## Sr2HfNiO6 (space group P4/mmm)
r²SCAN results
volume per atom: 12.5 Å³/atom

## Mg2Cu (space group Fddd), spin-orbit: if heavy
r²SCAN results
phonon-limited resistivity at 300 K along the most conductive direction (r2SCAN, with any spin-orbit correction): 5.25 micro-ohm cm
r2SCAN electrical resistivity anisotropy ratio (max/min, including any SOC correction): 1.41
Ziman resistivity ρ_e-ph at T = 77 K (r²SCAN plus SOC correction, if any): 0.90 micro-ohm cm
temperature coefficient of the phonon-limited resistivity at 300 K (r2SCAN, with any spin-orbit correction): 0.370 % per K
Drude relaxation time at 300 K (r2SCAN, with any spin-orbit correction): 23.4 fs
Drude plasma energy at the r2SCAN level, with any correction for the spin-orbit interaction: 5.76 eV

## AgHg2GaS4 (space group I-42m), F interstitial defect
r2SCAN, against HSE06's band edges results
donor energy level below the bottom of the conduction band: 0.39 eV
acceptor ionisation energy (E_A − E_V): 0.80 eV
energy separation between the deepest defect level and the nearest band edge: 0.39 eV

## W2Mo2Ni (space group P1)
MS-PBEl results
density of electronic states g(E) within roughly 0.2 eV on either side of the Fermi level: 0.927 states/eV per atom

## Rb2AsCl3F2 (space group P-1)
HSE results
calculated minimum direct energy gap: 4.51 eV
calculated band gap with SOC: 4.27 eV

## hexagonal MoTe2(0001) deposited on YNiBi(110)
r2SCAN+rVV10 results
separation work: 0.763 J/m2
minimum atom–atom distance between film and substrate: 2.48 Å
interface dipole Δ: 0.692 eV

## 27R-SiC (space group R3m), T = 300 K
r²SCAN results
phonon thermal conductivity (κ_ph): 370 W/(m·K)
lattice contribution to thermal conductivity in the isotopically pure limit: 410 W/(m·K)
lattice thermal conductivity at a grain size of 100 nm: 87 W/(m·K)
phonon thermal diffusivity: 170 mm²/s
ρc_v: 2.14 MJ/(m³ K)
heat-capacity-weighted anharmonic phonon linewidth as a percentage of frequency: 0.13
measured: SiC (phase not stated): thermal conductivity 4.9 W/(cm K), or 490 W/(m K) (300 K)

## InGeTe3 (space group R-3)
r2SCAN+rVV10 results
magnetization M: 0.00 μ_B/atom

## Mn8Ge (space group I4/mmm), (301) surface
r²SCAN results
specific surface energy: 1.52 J/m2

## Li2Fe2Mo3O12 (space group Pbcn)
r2SCAN+U results
volume per atom: 15.1 Å³/atom
measured: volume 15.06 Å³/atom (diffraction)

## CoNi3Si4 (space group P2_1/m)
r²SCAN results
number of 3d electrons per cobalt atom in filled states: 8.1
occupied Co 3d band center relative to the Fermi level: -2.23 eV
number of 3d electrons per nickel atom in filled states: 8.9
occupied Ni 3d band center relative to the Fermi level: -2.95 eV
number of 3p electrons per silicon atom in filled states: 2.9
occupied Si 3p band center relative to the Fermi level: -4.60 eV

## Co2Ni3Ir (space group C2/m)
r²SCAN results
magnitude of the Co spin magnetic moment with spin-orbit coupling: 2.02 μB
magnitude of the Ni spin magnetic moment with spin-orbit coupling: 0.83 μB
magnitude of the Ir spin magnetic moment with spin-orbit coupling: 0.70 μB
net spin moment with SOC: 6.79 μB per formula unit

## Lu3AsS2 (space group P-3m1)
BEEF-vdW results
formation energy per atom: -1.69 eV/atom

## Ca3EuN2I2 (space group P3m1)
r²SCAN results
magnetization M: 0.88 μ_B/atom

## RuIr (space group P-6m2), 99Ru Mössbauer spectrum
r²SCAN results
isomeric shift of ruthenium referred to Ru metal: -0.12 mm/s
Mössbauer quadrupole coupling of ruthenium: 0.05 mm/s
EFG V_zz (Ru): 0.66 ×10²¹ V/m²
EFG asymmetry (Ru): 0.00

## Pd8Zn2P (space group P4/mmm)
r²SCAN results
volume per atom: 14.7 Å³/atom

## LaZn(110) deposited on InTaO4(110)
r2SCAN+rVV10 results
minimum atom–atom distance between film and substrate: 2.30 Å
interface dipole Δ: -0.55 eV

## scheelite CaWO4, Ca-on-W antisite
r2SCAN with HSE06 band edges results
remark: further charges may be stable
(0/-1) defect level above the top of the valence band: 2.07 eV
(0/-1) defect level below the bottom of the conduction band: 3.62 eV
(-1/-2) defect level above the top of the valence band: 2.51 eV
(-1/-2) defect level below the bottom of the conduction band: 3.18 eV
(-2/-4) defect level above the top of the valence band: 2.74 eV
(-2/-4) defect level below the bottom of the conduction band: 2.95 eV

## BaCu2Zn3 (space group P6/mmm)
r²SCAN results
number of 5p electrons per barium atom in filled states: 6.0
occupied Ba 5p band center relative to the Fermi level: -13.42 eV
number of 3d electrons per copper atom in filled states: 9.8
occupied Cu 3d band center relative to the Fermi level: -3.07 eV
number of 3d electrons per zinc atom in filled states: 10
occupied Zn 3d band center relative to the Fermi level: -7.45 eV

## orthorhombic NiGe (space group Pnma)
PET-OMAD-S (machine-learned potential) results
volume per atom: 13.1 Å³/atom
measured: volume 13.40 Å³/atom (diffraction)

## C10H16ClNO (space group P2_1)
r2SCAN+rVV10 results
N NQCC (absolute value): 1.13 MHz
highest nuclear quadrupole resonance frequency of nitrogen: 1.11 MHz
EFG V_zz (Cl): -1.03 ×10²¹ V/m²
EFG asymmetry (Cl): 0.44
Cl NQCC (absolute value): 2.03 MHz
highest nuclear quadrupole resonance frequency of chlorine: 1.05 MHz

## Pt7Cu (space group Fm-3m), dilute Sc solute
r²SCAN results
remark: it replaces Cu
solution energy referenced to the solute chemical potential at saturation: -0.01 eV
ΔV: 5.2 Å³ per solute atom

## Zr2S3 (space group C2/m)
r2SCAN, harmonic results
lowest Γ-point optical phonon frequency (r2SCAN, negative if imaginary): 87 1/cm
r2SCAN wavenumber of the highest optical mode at Γ excluding the non-analytical term: 380 1/cm
minimum r2SCAN phonon frequency at cell-doubling zone-boundary points (negative if imaginary): -72 1/cm
largest imaginary phonon frequency (r2SCAN, given as negative, 0 if none): -72 1/cm
r²SCAN maximum phonon frequency ω_max: 380 1/cm

## Ru6Ga5Sb (space group Immm)
r²SCAN results
hyperbolic bandwidth: 0.00 eV
interband ε_2 averaged over 800–2500 nm: 7.2

## Pb2AlTaO6 (space group Fm-3m), pressure: 6 GPa
GAM results
volume per atom: 12.2 Å³/atom

## Na3UCl7 (space group P1)
r2SCAN+U results
effective mass of holes at an angle of 17° to [1−11]: 21 m_0
m_h* (20° from b*): 41 m_0

## CH3N3O2Se (space group P-1), in the unit cell of CH3N3O2S
HSE06+D3 results
calculated band-gap energy: 5.07 eV

## L12 TiCo3, uniaxially strained by +1.5% along [111], zero transverse strain
GGA-PBEsol results
mean nearest-neighbor separation: 2.508 Å
shortest Ti–neighbor distance in the first coordination shell: 2.508 Å
maximum first-shell Ti–neighbour separation r_max: 2.533 Å

## LaRh6Sn3Si (space group P-6m2)
r²SCAN results
number of 5s electrons per tin atom in filled states: 1.3
occupied Sn 5s band center relative to the Fermi level: -8.00 eV
number of 5p electrons per tin atom in filled states: 2.6
occupied Sn 5p band center relative to the Fermi level: -3.44 eV
number of 3p electrons per silicon atom in filled states: 2.6
occupied Si 3p band center relative to the Fermi level: -4.39 eV

## Mg4Cd2STe5 (space group P3m1)
PET-MAD-S 1.6 (machine-learned potential) results
single-crystal elastic constant C44: 20.66 GPa
Poisson's ratio (Voigt–Reuss–Hill average): 0.301
polycrystalline P-wave velocity: 3.888 km s⁻¹
polycrystalline shear wave velocity: 2.074 km s⁻¹
θ_D^el: 234.3 K

## CsRhUSe3 (space group Cmcm)
r2SCAN+rVV10 results
calculated band-gap energy: 0.00 eV

## BaMg2Rh (space group Cmcm)
r²SCAN results
Mg NQCC (absolute value): 8.11 MHz
highest nuclear quadrupole resonance frequency of magnesium: 2.40 MHz
EFG V_zz (Rh): 3.90 ×10²¹ V/m²
EFG asymmetry (Rh): 0.49